Simulation summary

Q: What does DFT (LDA) give for the yttrium scandium indium nitride YScInN3 [P3m1] ((10-10)-plane biaxial strain: -0.75%)?
A: The calculated E_gap is 1.04 eV.

Task: estimate the revPBE result for orthorhombic YF3 [Pnma].
Answer: V/N 13.6 A^3/atom
Measurements on YF3 (Pnma) find a volume of 11.96 Å³/atom (diffraction).

Task: estimate the Tersoff (force field) result for 2H-SiC [P63mc] (+1% uniaxial strain along [11-20], other dimensions held).
Answer: total energy per atom referenced to zero strain 1.628 meV atom⁻¹ and uniaxial stress (tension positive) 5.140 GPa

Task: estimate the optB88-vdW result for the Au-Ag compound Au2Ag [Immm].
Answer: density of states within about 0.2 eV of the Fermi energy 0.270 states/eV per atom and ⟨vF⟩ 12.01 10⁵ m/s

Q: What does r2SCAN with HSE06 band edges give for a vacant oxygen site in HfAs2O7 (hafnium pyroarsenate) [P21/c] (on the 4e position, fractional coordinates 0.46, 0.07, 0.36) (remark: further charges may be stable)?
A: The zero-phonon line for electron capture in charge state +2 is 3.85 eV, the E_rel (e⁻ capture at q = +2) is 2.70 eV, the average phonon energy for electron capture in charge state +2 is 39 meV, the classical energy barrier to non-radiative electron capture by the defect in charge state +2 is 0.12 eV, the luminescence peak if a centre of charge +2 captures an electron radiatively is 1.15 eV and the emission bandwidth at 300 K for electron capture by a center of charge +2 is 0.96 eV.

Q: What does r2SCAN+U give for the cobalt thorium fluoride CoThF6 [R-3]?
A: The saturation magnetization is 0.27 T.

Q: What does r2SCAN+DMFT at 600 K with a fixed double counting give for Fe2CoGa [F-43m]?
A: The share of the density of states projected onto magnetic ions at the poorer gap edge in dynamical mean-field theory (0 if there is no gap or a wide band sets it) is 0.00 % and the site-averaged persistent magnetic moment μ_Fe in DMFT is 1.76 μ_B.

Q: What does DFT-r2SCAN give for Pd15CuIn4 [P4/mmm]?
A: The perceptual lightness L* is 84, the redness (a*) is -4, the CIE b* is 5 and the C*ab is 7.

Task: estimate the DFT-HSE06 result for 3R delafossite YCuO2 ((11-20)-plane biaxial strain: -2%).
Answer: V/N 15.0 A^3/atom

Q: What does DFT-PBEsol give for Ba2SrTiSn2O9 [P-3m1]?
A: The conduction-band effective mass is 0.36 m_e.

Task: estimate the r2SCAN+rVV10 result for the (111) surface of barium calcium tin sulfide Ba2CaSnS4 [P2/m] (Ba2CaSnS4 termination above Ba2CaSnS4).
Answer: calculated surface bandgap Eg 1.62 eV

Task: estimate the DFT-r2SCAN result for the Y-Rh-Au-In compound Y3Rh2AuIn3 [P-62m].
Answer: shortest Au–In bond length 2.82 Å, shortest Rh–In bond length 2.82 Å and shortest Y–Rh bond length 3.02 Å